First-principles data

compound, space group, system, method, result, measured
Hf₃IrPt₂Sn₃, "I-4m2, no. 119", -, PBE, magnetization M 0.0 Bohr magnetons per atom, -
Fe₃Pt₂Ga, "Cmmm, no. 65", -, r2SCAN+rVV10, "transport spin polarisation P_t 63 %; root-mean-square band velocity at E_F 6.36 10⁵ m/s; minimum plasma energy ħω_p over all directions 5.40 eV; bulk resistivity times mean free path, ρ_0λ 11.3 10⁻¹⁶ Ω m²; best-axis resistivity scaling figure of merit ρ_0 × λ 10.3 10⁻¹⁶ Ω m²; resistivity–mean free path product along the least favorable axis 12.4 10⁻¹⁶ Ω m²", -
MgPtO₂(OH)₂, "Pm, no. 6", -, HSE06+D3, ΔH_f -1.3 eV atom⁻¹, -
MoFe₃Si₆, "P-4c2, no. 116", -, r2SCAN, magnetization M 0.2 Bohr magnetons per atom, -
L12 Pt₃Cu, "Pm-3m, no. 221", -, PBEsol, volume per atom 14 Å³ per atom, -
SrAlGe, P63/mmc, -, PBEsol, volume per atom 25 Å³ per atom, -
GaB2P3, I-4m2, -, PBE, volume per atom 14 Å³ per atom, -
chalcopyrite LiInTe2, I-42d, -, PBE, volume per atom 34 Å³ per atom, -
Na₂NiTiO₄, "P2/c, no. 13", -, r2SCAN, highest magnetic moment on any atom 1.62 μB; magnetization 0.00 T; E(lowest non-FM order) − E(FM) -3 meV per magnetic atom, -
CsRuPt₃P₂, "I4/mmm, no. 139", -, r2SCAN, volume per atom 21 Å³ per atom, -
Ta₂Be₂Si, "Cmcm, no. 63", -, r2SCAN+rVV10, volume per atom 13 Å³ per atom, -
HfZr₂(21-30) surface, "P6/mmm, no. 191", -, r2SCAN, surface energy σ 2.1 J m⁻², -
SrCdOsO₅, "C2/c, no. 15", -, r2SCAN, maximum altermagnetic spin splitting 0.18 eV; average altermagnetic spin splitting 0.050 eV; energy gain of the most stable altermagnetic configuration over the lowest non-altermagnetic one 3.4 meV per magnetic atom, -
AlOF, "Pnma, no. 62", -, r2SCAN, volume per atom 10 Å³ per atom, -
Li3V2O5, P1, -, r2SCAN+U, volumetric mass density 3.93 g/cm^3; decomposition energy ΔE_d (compound minus competing phases) 31 meV/atom, -
MnPa2O6, Immm, -, r2SCAN+U, ΔH_f -3.6 eV atom⁻¹, -
Zr₄NbZn₃, "Im-3m, no. 229", -, "a learned potential, quasi-harmonic to first order, on a structure that the potential relaxed and DFT didn't", "direction-averaged linear CTE at 300 K (MLIP) 9.2 ppm/K; MLIP-predicted mean CLTE, 300 K to 1000 K 9.5 ppm/K; thermodynamic Grüneisen parameter at 300 K computed with a machine-learned interatomic potential 1.46; thermal pressure coefficient at 300 K from a machine-learning potential 3.07 MPa/K; linear thermal expansion coefficient along the a axis at 300 K from a machine-learning potential 9.2 ppm/K; linear thermal expansion coefficient along the b axis at 300 K from a machine-learned potential 9.2 ppm/K", -
LiSr₂GeN₂, "P2₁/m, no. 11", -, r2SCAN+rVV10, volumetric mass density 4.32 g/cm^3; decomposition energy ΔE_d (compound minus competing phases) 24 meV/atom; cohesive energy per atom 3.95 eV atom⁻¹; Fermi-level density of states 0.08 per eV per atom, -
BaMnSbF, "P4/nmm, no. 129", -, HSE06, computed direct gap E_g^dir 1.54 eV, -
γ-PdCl₂, -, "temperature: 300, bands: hse06, carriers: holes, doping: 19", "strained cells' levels (r2SCAN, without spin-orbit coupling)", DP constant for holes 1.1 eV, -
W₃Si₆C₆N₁₄, "P-62m, no. 189", -, HSE06, computed direct gap E_g^dir 1.57 eV, -
HgMgSeTe, "Pmm2, no. 25", -, PBEsol, hole effective mass (harmonic mean over directions) 0.141 m0; isotropic shear modulus μ (Hill approximation) 13.31 GPa; modulus of elasticity (Hill average) 36.19 GPa; Poisson's ratio (Voigt–Reuss–Hill average) 0.360; longitudinal acoustic velocity (polycrystalline average) 3.223 km/s, -
Na2CuNiO4, P2/m, -, r2SCAN+U, decomposition energy ΔE_d (compound minus competing phases) 41 meV/atom, -
Ag₃Sb, "Pm-3m, no. 221", -, r2SCAN, volumetric mass density 9.59 g/cm^3; Fermi-level density of states 0.281 per eV per atom, Ag3Sb (dyscrasite): density 9.74 g/cm³ (natural mineral)
TmHfPd₄Sn₂, "R-3m, no. 166", -, PBE, bulk modulus 121 GPa, -
TiCuCoAl, "P4mm, no. 99", -, PET-OMat-S (machine-learned potential), lowest optical phonon frequency at Γ (imaginary shown as negative) 142.6 cm^-1, -
δ-Ni₂Al₃, -, -, PBE, volume per atom 14 Å³ per atom, -
W₂TcSn, "Fm-3m, no. 225", -, r2SCAN+rVV10, volumetric mass density 14.77 g/cm^3; decomposition energy ΔE_d (compound minus competing phases) 632 meV/atom; cohesive energy per atom 6.11 eV atom⁻¹; Fermi-level density of states 0.86 per eV per atom, -
PbF2, Fm-3m, -, PBE, volume per atom 18 Å³ per atom, volume 18.02 Å³/atom (diffraction)
LuBi2O4I, P4/mmm, temperature: 300, "Boltzmann equation in PET-MAD, on a structure that the potential relaxed and DFT didn't", "coherence fraction κ_C/κ_L at 300 K (MLIP, BTE) 6 %; four-phonon scattering fraction for heat-carrying phonons at 300 K (BTE, MLIP) 8 %; Λ_50 at 300 K (phonon BTE, MLIP) 13.0 nm", -
Ti₄CN₃, "Pm-3m, no. 221", -, PBEsol, bulk modulus 295 GPa, -
ScGaN₂, "P3m1, no. 156", (0001) in-plane biaxial strain of +3%, PBEsol, computed energy gap 1.4 eV, -